Computed values

Q: What does HSE06 give for Ag4AlB2GaS8 in C2, no. 5?
A: The average volume per atom is 18.7 Å3/atom.

As measured, Mn (I-43m) has a volume of 12.20 Å³/atom (diffraction).
Task: estimate the r2SCAN result for Mn in R-3m, no. 166.
Answer: average volume per atom 10.4 Å3/atom

Q: What does r²SCAN+rVV10 give for ErK2PmTe4 in P2/m, no. 10?
A: The average volume per atom is 35.4 Å3/atom.

Q: What does HSE06 give for Ca2GaSi3 in Pmm2, no. 25?
A: The average volume per atom is 20.9 Å3/atom.

Task: estimate the r²SCAN0 result for Cu3LiS4Ti in P-43m, no. 215.
Answer: average volume per atom 18.5 Å3/atom

Q: What does r2SCAN give for NiO3Pt in P21/c, no. 14?
A: The average volume per atom is 10.1 Å3/atom.

Task: estimate the r2SCAN result for Ag4BaIn4Sr3 in Pm, no. 6.
Answer: average volume per atom 28.5 Å3/atom

Task: estimate the r2SCAN result for BOs in I41md, no. 109.
Answer: average volume per atom 10.4 Å3/atom

Task: estimate the r2SCAN result for MoNb3 in P4/mmm, no. 123.
Answer: average volume per atom 17.3 Å3/atom

Q: What does r²SCAN+rVV10 give for HgNiSe2 in P63/m, no. 176?
A: The average volume per atom is 25.1 Å3/atom.

Q: What does PET-OMAD-S+D3(BJ) (machine-learned potential) give for GaAl3N4 in P-4m2 (-3.6% biaxial strain in the (001) plane)?
A: The average volume per atom is 10.2 Å3/atom.

Q: What does r²SCANh give for Al31As31CdPo in R3m, no. 160?
A: The average volume per atom is 23.1 Å3/atom.

Q: What does r²SCAN+rVV10 give for As5BrSr8 in I-4, no. 82?
A: The average volume per atom is 30.1 Å3/atom.

Q: What does TM give for Cd2OTe in I-42d, no. 122?
A: The average volume per atom is 23.6 Å3/atom.

Q: What does LDA give for CdAlSbTe in R3m?
A: The average volume per atom is 30.8 Å3/atom.

Experimentally, Ti8Se3 (C2/m) has a volume of 16.65 Å³/atom (diffraction).
Task: estimate the r2SCAN result for Ti8Se3 in C2/m.
Answer: average volume per atom 16.6 Å3/atom

Task: estimate the r2SCAN result for AlPt2ScSr in I-4m2, no. 119.
Answer: average volume per atom 21.4 Å3/atom

Q: What does r²SCAN+rVV10 give for C10H9BrN4S in P-1, no. 2?
A: The average volume per atom is 10.9 Å3/atom.

Q: What does r²SCAN+rVV10 give for CsK4CuSb2 in R-3m?
A: The average volume per atom is 36.3 Å3/atom.

Task: estimate the HSE06 result for CuAlSnSe4 in I-4 (+1% biaxial strain in the (001) plane).
Answer: average volume per atom 25.7 Å3/atom

Task: estimate the SevenNet-0 (machine-learned potential) result for AuInPd in F-43m.
Answer: average volume per atom 21.5 Å3/atom

Task: estimate the r2SCAN result for Ga3Y in P63/mmc, no. 194.
Answer: average volume per atom 19.2 Å3/atom

Q: What does r²SCAN+U give for FeO12V5 in P1, no. 1?
A: The average volume per atom is 13.5 Å3/atom.

When unstrained MgO3V (Cmmm) is measured, the volume is 13.88 Å³/atom (diffraction).
Q: What does r2SCAN give for MgO3V in Cmcm, no. 63 (uniaxial [001] strain of -1%)?
A: The average volume per atom is 13.8 Å3/atom.

Experimentally, CaO4Ti2 (Cmcm) has a volume of 10.87 Å³/atom (diffraction).
Task: estimate the r²SCAN+U result for CaO4Ti2 in Pmmn, no. 59.
Answer: average volume per atom 12.5 Å3/atom

Task: estimate the r²SCAN+rVV10 result for As4PtSi2 in P21/c, no. 14.
Answer: average volume per atom 19.8 Å3/atom

Task: estimate the BEEF-vdW result for BeS2Zn in Cm, no. 8.
Answer: average volume per atom 17.5 Å3/atom

Task: estimate the r²SCAN0 result for ordered Sc0.625Ga0.375N in Pmmm, no. 47.
Answer: average volume per atom 10.6 Å3/atom

Q: What does B3LYP give for NaLiTeO4 in I-4 (+2.4% uniaxial strain along [110])?
A: The average volume per atom is 16.9 Å3/atom.

Task: estimate the HSE06+D3 result for CsCuS4W in I-4, no. 82.
Answer: average volume per atom 25.1 Å3/atom

Q: What does r2SCAN give for Na2O6PuTl in P21/c, no. 14?
A: The average volume per atom is 13.7 Å3/atom.

In experiments on Bi12TiO20 (I23), the volume is 16.09 Å³/atom (293 K, diffraction).
Task: estimate the r²SCAN+D3 result for Bi12TiO20 in I23.
Answer: average volume per atom 15.8 Å3/atom